{"formula": "V₂MoCr", "sg": "F4̄3m, #216", "xc": "HSE03", "atomic volume [Å^3/atom]": 13.1}
{"formula": "AuSn₂P", "sg": "R3̄m, #166", "xc": "r2SCAN meta-GGA", "unscreened Drude ħω_p [eV]": 7.30, "minimum principal-axis bare plasma energy ħω_p,min [eV]": 7.23, "energy of the lowest plasmon mode [eV]": 15.63, "negative of the ratio of the real to the imaginary part of the permittivity at 633 nm": 0.79, "solar absorptance at zero transmittance [%]": 23, "daylight transmittance of a 10 nm film [%]": 15}
{"formula": "cubic CsPbF₃", "xc": "HSE06 hybrid DFT", "high-frequency dielectric constant": 2.72, "index of refraction (n)": 1.65, "birefringence": 0.000, "sub-gap reflectivity R": 0.060, "electronic part of the polarisability (αel) [Å³ per formula unit]": 9.82, "lab value": "refractive index 1.599 (powder, at 589 nm, grain immersion)"}
{"formula": "Ca₂CdZn₂Te₅", "sg": "I4̄m2, #119", "xc": "r2SCAN meta-GGA", "density ρ [g/cm³]": 4.485, "average distance from each atom to its closest neighbor [Å]": 2.808, "a-axis lattice constant [Å]": 4.567, "c-axis lattice parameter [Å]": 34.13, "Ca-site bond length averaged over the 4 nearest neighbours [Å]": 3.032}
{"formula": "Sn₃N₄", "sg": "R3̄m, #166", "xc": "DFT (PBEsol)", "lowest Γ-point phonon frequency excluding acoustic modes (imaginary reported as negative) [cm-1]": -79.55}
{"formula": "Pd₂RuF₈", "sg": "C2/m, #12", "xc": "r2SCAN meta-GGA", "bulk modulus [GPa]": 51}
{"formula": "YVB4", "sg": "Pbam", "xc": "r2SCAN meta-GGA", "root mean square Fermi velocity [10⁵ m/s]": 2.76, "ωp,a [eV]": 1.41, "ωp (E ∥ b) [eV]": 1.73, "plasma frequency ωp along c [eV]": 2.24}
{"formula": "Ge₇Si₉", "sg": "P1, #1", "xc": "r2SCAN with spin–orbit coupling", "r2SCAN band gap with spin-orbit coupling [eV]": 0.67}